Simulation summary

Crystal & Symmetry & Functional & R2SCAN gap without the coupling [eV] & measured \\
\hline
Ga₂RbCsH₈ & #166 & DFT-r2SCAN & 5.00 & - \\
LaSF & #187 & DFT-r2SCAN & 2.02 & LaSF (P4/nmm): band gap = 2.71 eV (powder, diffuse reflectance) \\
Sn₂Co₂NbTa & #6 & DFT-r2SCAN & 1.18 & - \\
Ta₃SeCl₇ & #156 & DFT-r2SCAN & 1.02 & - \\
Li₆SeO₆ & #148 & DFT-r2SCAN & 3.15 & - \\
Cu2TeS3 & Cc & DFT-r2SCAN & 0.85 & - \\
SrSbF5 & Pbcm & DFT-r2SCAN & 5.32 & - \\
HgSr₂SbP & #36 & DFT-r2SCAN & 0.25 & - \\
BaPa2N4 & Fd-3m & DFT-r2SCAN & 2.65 & - \\
Hf₃CeO₈ & #1 & DFT-r2SCAN & 2.20 & - \\
Mg₃Sr₄F₁₄ & #189 & DFT-r2SCAN & 7.92 & - \\
Fr2PCl5 & I4mm & DFT-r2SCAN & 3.26 & - \\
Pb8O3(B2O5)(BO3)2 & Aea2 & DFT-r2SCAN & 3.00 & - \\
Li₂SeI₆ & #148 & DFT-r2SCAN & 1.79 & - \\
C₄H₆CdN₈S₂ & #14 & DFT-r2SCAN & 3.49 & - \\
HfSe₂ & #166 & DFT-r2SCAN & 0.70 & HfSe2 (P-3m1): band gap = 1.13 eV (n-type) \\
VK₃O₄ & #121 & DFT-r2SCAN & 4.19 & - \\
C₁₂H₁₆CaN₁₂O₁₆Rb₂ & #12 & DFT-r2SCAN & 5.09 & - \\
Mo₂YLiO₈ & #82 & DFT-r2SCAN & 3.56 & - \\
HgMgI₂ & #166 & DFT-r2SCAN & 2.93 & - \\
SnCaK₂Br₆ & #146 & DFT-r2SCAN & 3.65 & - \\
Cs₂PdSe₂O₆ & #12 & DFT-r2SCAN & 1.90 & - \\
BaH₂Te₂O₈ & #14 & DFT-r2SCAN & 3.16 & - \\
AlLaBaO₄ & #11 & DFT-r2SCAN & 4.52 & - \\